crystal  symmetry  system  functional  remark  result  experiment
ScMn4Pd15  P4/mmm  -  r2SCAN  -  Bader volume averaged over Sc sites 9.8 Å³; Bader volume averaged over Mn sites 10.9 Å³; Bader volume averaged over Pd sites 16.5 Å³  -
CsRbAgSb  P2_1/m  -  r2SCAN  -  ΔH_f -0.50 eV/atom  -
Mg2PbHg4Te7  R3m  -  PET-MAD-S 1.6 (machine-learned potential)  -  ΔH_f -0.47 eV/atom  -
RbLaMo2O8  P4/nnc  -  r2SCAN  -  low-frequency dielectric constant 9.9  -
Ni5(SeO3)4Br2  P-1  -  r2SCAN+U  -  single-crystal elastic constant C24 -9.8 GPa; single-crystal elastic constant C25 -1.9 GPa; single-crystal elastic constant C26 2.6 GPa; single-crystal elastic constant C34 2.6 GPa; single-crystal elastic constant C35 -5.4 GPa; single-crystal elastic constant C36 -0.6 GPa  -
TiNiCu2  P2_1/m  -  HSE06  -  density of electronic states g(E) within roughly 0.2 eV on either side of the Fermi level 0.308 states/eV per atom  -
Ti2AuGa  Cmmm  -  r2SCAN  -  density of states at the Fermi energy 0.53 per eV per atom  -
L12 TiCo3  Pm-3m  -  r2SCAN  -  real permittivity ε′ at 633 nm 12; imaginary part of the dielectric constant at a wavelength of 633 nm 44  -
La3InS6  P2_12_12  -  the study of doping limits (r2SCAN, against HSE06's band edges)  -  n-type dopability limit below the conduction-band minimum (CBM) -0.38 eV; Fermi-level limit for hole doping, measured upward from the top of the valence band 0.38 eV  -
CuNi2(PO4)2  P2_1/c  -  r2SCAN+U  -  vibrational free energy at 50 K 88 meV atom⁻¹; vibrational free energy at 100 K 87 meV atom⁻¹; vibrational free energy at 200 K 80 meV atom⁻¹; vibrational free energy at 298 K 67 meV atom⁻¹; vibrational free energy at 600 K -6 meV atom⁻¹; vibrational free energy at 1000 K -155 meV atom⁻¹  -
LiGaCl4  P21/c  (100) surface, ending in Cl over GaCl, from the bulk band edges  HSE06  -  valence band maximum below the vacuum level 9.44 eV  -
1T-tin diselenide  P-3m1  -  PBE  -  volume 30.4 Å³/atom  volume 25.64 Å³/atom (diffraction)
SrSi on Si(110), with segregated C  -  -  r2SCAN  -  interfacial energy 0.72 J/m2  -
ZrTiSi2  Amm2  -  PBEsol  doubtful: it relaxed to a cell whose proportions differ from the given one's by over 8%  volume 16.0 Å³/atom  -
Ca2Hf3S8  C2/m  -  r2SCAN  -  maximum phonon wavenumber 372 1/cm; maximum ω_LO(Γ) 368 1/cm; mean vibrational frequency 201 1/cm; Debye temperature from the mean phonon frequency 386 K; maximum phonon gap 0 1/cm; energy of zero-point lattice vibrations 37.4 meV atom⁻¹  -
C4H2N5NaO  P2_1/c  -  r2SCAN+rVV10  -  effective mass of holes in the a direction 20 m₀  -
Pb3Ge2O10  C2/m  -  r2SCAN  -  ΔH_f -1.30 eV/atom  -
Bi2Sn3Se6  R-3m  -  HSE06  -  calculated E_g 0.48 eV  -
NiCu6Zn  P4/mmm  neutral Ni_Zn defect, 32-atom supercell, elemental reference states  SevenNet-0 (machine-learned potential)  -  E_f 0.37 eV  -
CdBe2Se3  Cc  -  HSE06  -  calculated smallest valence-to-conduction band separation at the same k-point 3.34 eV; density 5.00 g cm⁻³; formation energy with respect to competing phases 52 meV atom⁻¹  -
Ru5Ir3  Pmm2  -  r2SCAN  -  λ at the reflectance dip 690 nm; reflectance at the dip 65 %  -
ScInO2  P63/mmc  -  MACE-MPA-0 (machine-learned potential)  -  lowest optical phonon frequency at Γ (imaginary shown as negative) -58.37 1/cm  -
LaFe2Ge2  I4/mmm  uniaxial strain ∥ [100]: +0.8%  r2SCAN  -  density of electronic states g(E) within roughly 0.2 eV on either side of the Fermi level 0.678 states/eV per atom; energy relative to the unstrained structure 0.561 meV atom⁻¹; longitudinal stress in uniaxial tension (+) or compression (−) 1.376 GPa  -
LaZnPO  P4/nmm  V_P defect, under the most favorable growth conditions for the defect  r2SCAN with HSE06 band edges  further charges may be stable  ΔH_f (E_F = E_VBM + E_g/2) 0.65 eV  -
Nb3Fe3Ni3InGa2  Imm2  -  PBEsol  -  mixing enthalpy with respect to F-43m NbFeNiGa and F-43m NbFeNiIn 6.339 meV atom⁻¹; Poisson's ratio (Voigt–Reuss–Hill average) 0.357; longitudinal acoustic velocity (polycrystalline average) 5.516 km/s; isotropic aggregate V_S 2.597 km/s; Debye temperature from elastic wave velocities 366.7 K  -
LaYSc  P3m1  -  r2SCAN  -  shortest Y–Sc bond length 3.40 Å; shortest La–Sc bond length 3.46 Å  -
Pm-3m Ba3SnO(110) on P63/mmc MoS2(0001)  -  -  r2SCAN+rVV10 with HSE06 band edges  this method failed a lab check: a barrier's change between two metals on one substrate  n-type Schottky barrier 0.348 eV; p-type Schottky barrier 1.10 eV  -
ScIrZnGa  F-43m  -  r2SCAN  -  4s orbital population per Ga atom (occupied states) 1.2; centre of gravity of the occupied Ga 4s states with respect to the Fermi energy -7.23 eV; 4p orbital population per Ga atom (occupied states) 2.7; centre of gravity of the occupied Ga 4p states with respect to the Fermi energy -3.36 eV  -
cobalt antimonate  P-31m  -  r2SCAN+U and HSE06  -  maximum polar-mode LO frequency ω_LO 714 1/cm  -
Ba5Sb2AsO  Cmc2_1  -  HSE06  -  calculated smallest valence-to-conduction band separation at the same k-point 0.67 eV  -
Al4As3N  P-43m  -  r2SCAN  -  total magnetic moment per atom 0.00 μ_B/atom  -
stephanite (Ag5SbS4)  -  p-type carriers  HSE06+SOC  -  Seebeck coefficient at 900 K and a carrier concentration of 1e+18 cm⁻³ 724 μV K⁻¹; Seebeck coefficient at 900 K and a carrier concentration of 1e+19 cm⁻³ 526 μV K⁻¹; Seebeck coefficient at 900 K and a carrier concentration of 1e+20 cm⁻³ 330 μV K⁻¹; Seebeck coefficient at 900 K and a carrier concentration of 1e+21 cm⁻³ 142 μV K⁻¹  -